Calculated properties

rhombohedral TiV2TaC4 in R3m was studied in PBEsol, where its incompressibility equals 312 GPa.
C18H4F4N4S4 in P-1 (at 1.5 GPa) was studied in HSE06+D3, where its volume equals 11.4 Å3/atom. Experimentally, C18H4F4N4S4 (P-1) at ambient pressure has a volume of 12.15 Å³/atom (93 K, diffraction).